{"formula": "AgCoPO4", "sg": "I-4", "xc": "HSE06 hybrid DFT", "magnitude of the largest Co magnetic moment within atomic spheres [Bohr magnetons]": 2.55}
{"formula": "Na2NbF6", "sg": "P4_2/mnm", "xc": "HSE06 hybrid DFT", "magnitude of the largest Nb magnetic moment within atomic spheres [Bohr magnetons]": 0.48}
{"formula": "MoBr3", "sg": "P63/mcm", "xc": "HSE06 hybrid DFT", "magnitude of the largest Mo magnetic moment within atomic spheres [Bohr magnetons]": 2.14}
{"formula": "EuNiAmSbO6", "sg": "F-43m", "xc": "HSE06 hybrid DFT", "magnitude of the largest Eu magnetic moment within atomic spheres [Bohr magnetons]": 6.76, "magnitude of the largest Am magnetic moment within atomic spheres [Bohr magnetons]": 5.94, "magnitude of the largest Ni magnetic moment within atomic spheres [Bohr magnetons]": 1.71}
{"formula": "BaGd2NiO5", "sg": "Immm", "xc": "HSE06 hybrid DFT", "magnitude of the largest Gd magnetic moment within atomic spheres [Bohr magnetons]": 6.87, "magnitude of the largest Ni magnetic moment within atomic spheres [Bohr magnetons]": 1.63}
{"formula": "SrW2O6", "sg": "C2/m", "xc": "HSE06 hybrid DFT", "magnitude of the largest W magnetic moment within atomic spheres [Bohr magnetons]": 0.44}
{"formula": "CeNiAsO", "sg": "P4/nmm", "xc": "HSE06 hybrid DFT", "magnitude of the largest Ce magnetic moment within atomic spheres [Bohr magnetons]": 0.89, "expt.": "ordered moment 0.37 μB (tetragonal 1111 (ZrCuSiAs type), for Ce, 2 K, neutron powder diffraction)"}
{"formula": "InAl2Br8", "sg": "C2/m", "xc": "HSE06 hybrid DFT", "magnitude of the largest In magnetic moment within atomic spheres [Bohr magnetons]": 0.34}
{"formula": "CeU4O10", "sg": "I4/mmm", "xc": "HSE06 hybrid DFT", "magnitude of the largest U magnetic moment within atomic spheres [Bohr magnetons]": 1.71, "magnitude of the largest Ce magnetic moment within atomic spheres [Bohr magnetons]": 0.56}
{"formula": "CuCdBr4", "sg": "P2_1/c", "xc": "HSE06 hybrid DFT", "magnitude of the largest Cu magnetic moment within atomic spheres [Bohr magnetons]": 0.58}
{"formula": "NaTl2UCl6", "sg": "C2/m", "xc": "HSE06 hybrid DFT", "magnitude of the largest U magnetic moment within atomic spheres [Bohr magnetons]": 2.71}
{"formula": "CsFeI3", "sg": "C2/c", "xc": "HSE06 hybrid DFT", "magnitude of the largest Fe magnetic moment within atomic spheres [Bohr magnetons]": 3.64}
{"formula": "Ba4YCo3O12", "sg": "Cm", "xc": "HSE06 hybrid DFT", "magnitude of the largest Co magnetic moment within atomic spheres [Bohr magnetons]": 1.68, "magnitude of the largest O magnetic moment within atomic spheres [Bohr magnetons]": 0.18}
{"formula": "Co2Ni4Ga2C", "sg": "P4/mmm", "xc": "HSE06 hybrid DFT", "magnitude of the largest Co magnetic moment within atomic spheres [Bohr magnetons]": 1.51, "magnitude of the largest Ni magnetic moment within atomic spheres [Bohr magnetons]": 0.73}
{"formula": "Na3Fe3(PO4)4", "sg": "C2/c", "xc": "HSE06 hybrid DFT", "magnitude of the largest Fe magnetic moment within atomic spheres [Bohr magnetons]": 4.06, "magnitude of the largest O magnetic moment within atomic spheres [Bohr magnetons]": 0.11}
{"formula": "V2(OH)2BrCl", "sg": "P3m1", "xc": "HSE06 hybrid DFT", "magnitude of the largest V magnetic moment within atomic spheres [Bohr magnetons]": 2.29}